compound	symmetry	system	method	remark	energy of formation [eV/atom]	expt.
NaSeH	#160	-	r2SCAN+rVV10	-	-0.7	NaSeH (II, R-3m): formation enthalpy -27.8 kcal/mol
BaLi2GeS4	#121	-	r²SCAN	-	-1.5	-
LuSF	#63	-	PBE	-	-2.9	-
SnKCsCl6	#129	-	LDA	doubtful: it includes the strain energy of another functional's geometry	-1.8	-
Hg4RhLi3	#229	-	r²SCAN	-	-0.3	-
SnC2Si5	Cm	-	PBEsol	-	0.2	-
BaBiO2I	C2/m	-	r2SCAN+rVV10	-	-2.0	-
(HF)(ClF)	Cmc21	-	r2SCAN+D4	-	-1.0	-
Ni2BaGeSi	#38	-	r2SCAN+rVV10	-	-0.6	-
NaCl-type ThGe	-	-	r²SCAN	-	-0.9	-
Ni2CeSi	#166	-	r²SCAN	-	-0.6	-
Pd2AgBr5	#43	NM calculation	r2SCAN+rVV10	-	-0.3	-
Ti3AsSe3	#176	-	r²SCAN	-	-1.3	-
La2Bi4O6Te3	C2/m	-	r2SCAN+rVV10	-	-1.8	-
Nb2TiSr3O10	#63	-	r²SCAN	-	-3.3	-
SnPbF4	#13	-	r2SCAN+rVV10	-	-2.5	-
SnGaSr	#194	-	r2SCAN+rVV10	-	-0.7	-
AlPdTa6	#200	-	r2SCAN+rVV10	-	-0.2	-
zinc blende CdS	-	-	HSE06+D3	-	-0.7	formation enthalpy -148 kJ/mol (at 298 K, by oxide melt solution calorimetry)
Rh2Sr3O7	#139	-	r²SCAN	-	-2.0	-
Hf2NiTe4	#6	-	r2SCAN+rVV10	-	-0.9	-
K4Rb2O3	#63	-	r²SCAN	-	-1.1	-
RaCsCl3	#62	-	r2SCAN+rVV10	-	-2.7	-
Ba3Pd2ZnP3	P-62m	-	r²SCAN	-	-1.1	-
Nb2SiAs	#194	-	PBEsol	-	-0.5	-
MnMg2O3	#139	-	r2SCAN+U	-	-2.7	-
CuI2	#164	-	r2SCAN+rVV10	-	-0.1	-
MgPbS2	#187	-	rVV10	-	-0.8	-
Bi4PbHg3Li2	#123	-	r2SCAN+rVV10	-	-0.1	-
NaCo2O4	Pmmn	-	r²SCAN	-	-1.4	-
Li6PoO2	#227	-	r²SCAN	-	-1.6	-
Li7Ba3Au2	P-3m1	-	r²SCAN	-	-0.3	-